DFT-r2SCAN gives Pd2AgTe4 in Fd-3m, no. 227 a length of lattice vector a of 11.47 Å.
DFT-r2SCAN gives Hf3RhPd2Al3 in P-62m, no. 189 a Hf-site Vzz of -11.3 ×10²¹ V/m², an EFG asymmetry (Hf) of 0.39, a magnitude of CQ(Hf) of 918 MHz, a position of the highest-frequency peak in the hafnium NQR spectrum of 194 MHz, a Rh-site Vzz of -6.34 ×10²¹ V/m² and an EFG asymmetry (Rh) of 0.00.
DFT-r2SCAN gives Th5Ge4As in I4/m, no. 87 an unscreened Drude plasma energy of 2.81 eV, a lowest plasmon frequency of 11.51 eV, an opaque-surface solar absorptance α_sol of 56 %, a daylight transmission at 10 nm thickness of 33 %, a width of the energy range where the principal components of Re ε differ in sign of 0.00 eV and an interband ε2 averaged over 800–2500 nm of 14.
Measurements on NiCr2O4 (Fd-3m) find a formation enthalpy of -1375.7 kJ/mol (cubic, 298 K). optB88-vdW predicts that NiCr2O4 in Fd-3m has a formation energy of -1.84 eV per atom.
r²SCAN with HSE06 band edges gives a Si monovacancy in Li4Ca2MgSi2N6 in C2/m, no. 12 (in the growth limit that most favours this defect) a defect formation energy at the valence band maximum (q = -4) of 13.52 eV.
r²SCAN+rVV10 predicts that W2CuPt in Pmmm has a formation energy of 0.08 eV per atom.
In experiments on Ca2V2O7 (P-1), the band gap is 2.67 eV (powder, UV-visible absorption edge). r²SCAN+U gives calcium pyrovanadate in Pnma, no. 62 a calculated smallest direct gap of 3.67 eV.
r²SCAN+rVV10 gives KTbS2 in R-3m, no. 166 (temp. 600 K) a frequency at which the normalised accumulated lattice thermal conductivity reaches 50% of 64 1/cm and a frequency at which the normalised accumulated lattice thermal conductivity reaches 90% of 125 1/cm.